First-principles data

TaSn₃Se₈ in C2/m, 2D sheet, 2 monolayers by rev-vdW-DF2 (remark: doubtful: the cells may differ in a second way, such as a distortion that only some of them made, so their differences needn't come from the stated change) => cleavage energy Ecl 0.23 J/m2
L12 Pt₃Sn, under 6 GPa pressure by DFT-PBEsol => mean atomic volume 15.7 Å³/atom [expt.: Pt3Sn (Pm-3m) at ambient pressure: volume 16.00 Å³/atom (diffraction)]
Ba₇B₁₆O₃₁ in C2 by DFT-r2SCAN => ε∞ 2.64, frequency of the lowest-lying optic mode at the zone centre 12 1/cm, maximum phonon frequency ω_max at Γ (with NAC) 1566 1/cm
Cs3ScGe3Cl12 in R3m by r2SCAN+rVV10 => density ρ 3.02 g/cm3, E_hull (compound itself excluded from the hull) 41 meV per atom, crystal binding energy relative to isolated atoms 3.57 eV atom⁻¹